## MgH8C2S2N2O4 (P21/c, Z = 2, diffraction)
Lab-measured results
unit cell volume: 487.5 Å³, or 12.83 Å³ per atom

## KB6 (CaB6 type, Pm-3m, 7 atoms per cell, 300 K, X-ray diffraction)
Lab-measured results
unit cell volume: 75.79 Å³, or 10.83 Å³ per atom